- RuSb₂(110)/RbHoSe₂(101̄4): r²SCAN+rVV10 work of separation 0.48 J/m^2, shortest interatomic distance across the interface 2.75 Å, dipole potential step across the interface 1.11 eV
- monoclinic Mg₃Zn₃S₂Te₃Se [No. 8], under uniaxial strain of -1% in the [010] direction: DFT-r2SCAN lowest optical phonon frequency at Γ (imaginary shown as negative) 39.45 1/cm, orientationally averaged electronic relative permittivity εr,∞ 5.602, n_avg (long-wavelength limit, mean over directions) 2.367
- RuNi3Al4 [Im-3m]: DFT-PBEsol (remark: without LO-TO splitting) highest-frequency Γ mode without LO–TO splitting 400 1/cm
- vertical MoSeTe/WTe₂ heterostructure of monolayers: r²SCAN+rVV10 E_bind 17.26 meV Å⁻², van der Waals gap 3.922 Å, interlayer dipole step -0.016 eV
- monoclinic Ti₂ZrMoSe₈ [No. 12], biaxially strained by +1.5% in the (100) plane: rVV10 D(E) averaged from about 0.4 eV below to about 0.4 eV above EF 0.455 states/eV per atom, spin polarization near EF 26.63 %, largest single-site spin moment (m_max) 1.353 Bohr magnetons, strain energy 2.927 meV atom⁻¹, average of the two in-plane principal stresses (tension taken as positive) 1.364 GPa
- InGa3N4 [Cm], interstitial N, in equilibrium with the phases into which the crystal would decompose: r²SCAN with HSE06 band edges defect formation energy E^f for a mid-gap Fermi level 3.06 eV
- InSb(110)/Cu₂HgGeS₄(110): r²SCAN+rVV10 work of separation 0.61 J/m^2, shortest interatomic distance across the interface 2.53 Å, dipole potential step across the interface -0.94 eV
- orthorhombic BaSc₄S₆ [No. 63]: DFT-r2SCAN 5p orbital population per Ba atom (occupied states) 6.0, Ba 5p-band center vs. EF (occupied states) -13.77 eV, 3d orbital population per Sc atom (occupied states) 1.8, 3p orbital population per S atom (occupied states) 4.9, S 3p-band center vs. EF (occupied states) -4.53 eV
- orthorhombic BiVO₄ [No. 40]: DFT-r2SCAN volume per atom 12.7 Å3/atom; vs experimental value: BiVO4 (Pbcn): volume 13.46 Å³/atom (diffraction)
- orthorhombic Li₂PdBr₅ [No. 63]: r²SCAN+rVV10 absorptive part of the interband relative permittivity at 3 eV 2.5, absorptive part of the interband relative permittivity at 5 eV 0.92
- monoclinic LaYRu₂Si₄ [No. 6]: DFT-r2SCAN absorptive part of the interband relative permittivity at 0.5 eV 41, absorptive part of the interband relative permittivity at 0.75 eV 31, absorptive part of the interband relative permittivity at 1 eV 17, absorptive part of the interband relative permittivity at 1.25 eV 17, absorptive part of the interband relative permittivity at 1.5 eV 17, absorptive part of the interband relative permittivity at 2 eV 14
- monoclinic Rb₂AuAgSe₂ [No. 12]: DFT-r2SCAN lowest optical phonon frequency at Γ (imaginary shown as negative) 20.99 1/cm, orientationally averaged electronic relative permittivity εr,∞ 4.219, n_avg (long-wavelength limit, mean over directions) 2.054
- SrCdSb2 [P4/nmm]: DFT-PBEsol volume per atom 28.3 Å3/atom
- monoclinic C₂₃H₂₈N₂O₅ [No. 5]: r²SCAN+rVV10 elastic stiffness constant C11 19.6 GPa, elastic stiffness constant C12 2.7 GPa, elastic stiffness constant C13 10.6 GPa, elastic stiffness constant C22 18.5 GPa, elastic stiffness constant C23 8.3 GPa, elastic stiffness constant C33 17.3 GPa
- tetragonal BaAu₂Se₂ [No. 141]: r²SCAN+rVV10 barium electric field gradient (Vzz) 4.43 ×10²¹ V/m², quadrupole asymmetry parameter for barium 0.00, Ba quadrupolar coupling magnitude 25.3 MHz, frequency of the uppermost Ba NQR line 12.6 MHz, selenium electric field gradient (Vzz) -21.0 ×10²¹ V/m², quadrupole asymmetry parameter for selenium 0.03
- trigonal Y₆MgSn₂S₁₄ [No. 143]: DFT-r2SCAN ratio of bulk modulus to shear modulus 1.99, compressional wave velocity 5.12 km s⁻¹, transverse sound velocity 2.81 km s⁻¹, average speed of sound 3.13 km s⁻¹, Debye temperature 332 K, lower limit of lattice thermal conductivity 0.76 W/mK
- tetragonal CoGe₂ [No. 139]: DFT-PBEsol D(E) averaged from about 0.2 eV below to about 0.2 eV above EF 0.577 states/eV per atom, avg. Fermi velocity vF 4.932 10⁵ m/s, isotropic shear modulus μ (Hill approximation) 30.91 GPa, Young's modulus E in the Hill approximation 86.17 GPa, total-energy difference E − E_I4/mcm 324.3 meV atom⁻¹, ν_VRH 0.394
- trigonal ordered Sn₀.₃₁₂₅Ge₀.₆₂₅Si₀.₀₆₂₅ [No. 156]: MACE-MPA-0 (machine-learned potential) c44 21.20 GPa, ν_VRH 0.315, Vickers hardness predicted by an empirical model 3.746 GPa, longitudinal sound velocity vl (polycrystalline) 4.183 km s⁻¹, transverse elastic wave velocity in the polycrystal 2.176 km s⁻¹, elastic-constant Debye temperature TD 242.6 K
- Ta4Cr2C3As3 [C2/c]: DFT-r2SCAN DOS at the Fermi level (SOC included) 0.31 per eV per atom
- NaEu2Se3 [Immm]: r²SCAN+rVV10 average Bader volume per Na atom 9.6 Å3, average Bader volume per Eu atom 19.3 Å3, average Bader volume per Se atom 37.9 Å3
- orthorhombic Ba₂GeTe₄ [No. 40]: r²SCAN+rVV10 energy offset between the first and second valence bands 0.00 eV
- tetragonal SrTiO₃, neutral V_Sr, in the strontium-rich limit: DFT-r2SCAN defect formation energy (no ionic relaxation) 10.43 eV, change in total magnetization 0.0 Bohr magnetons
- MnAuZn2 [I4/mmm]: DFT-r2SCAN volume per atom 14.9 Å3/atom
- cubic TiNiCuAl [No. 216], external pressure of 8 GPa: SCAN volume per atom 12.2 Å3/atom
- FeIr2Pt [I-4m2]: DFT-r2SCAN DOS at the Fermi level (SOC included) 0.70 per eV per atom, spin-orbit-corrected cohesive energy E_coh 5.74 eV atom⁻¹
- rhombohedral ordered Cs₀.₂₅Rb₀.₇₅GdSe₂ [No. 166]: TASK largest single-site spin moment (m_max) 6.774 Bohr magnetons
- trigonal NiIr₂F₉ [No. 150], for T = 300 K: r²SCAN+U κL 4.0 W/mK, lattice contribution to thermal conductivity in the isotopically pure limit 4.0 W/mK, lattice thermal conductivity κL for 100 nm grains 3.1 W/mK, lattice contribution to the thermal diffusivity 1.5 mm²/s, isochoric heat capacity Cv 2.67 MJ/(m³ K), specific-heat-weighted anharmonic phonon linewidth in percent of frequency 4.3
- Rh4Sn3P [Pm]: DFT-r2SCAN elastic stiffness constant C46 -6.6 GPa
- orthorhombic Pd₅Cu₃ [No. 69]: DFT-r2SCAN average QTAIM charge of Pd -0.16 e, average QTAIM charge of Cu 0.27 e
- Ag2ZnSnS3Te [Cm]: MACE-MPA-0+D3(BJ) (machine-learned potential) volume per atom 24.3 Å3/atom
- monoclinic Mg₃InN₃ [No. 10]: DFT-r2SCAN volume per atom 13.5 Å3/atom
- monoclinic C₁₀H₁₀Cl₂N₆O₂Zn [No. 11]: r²SCAN+rVV10 volume per atom 10.6 Å3/atom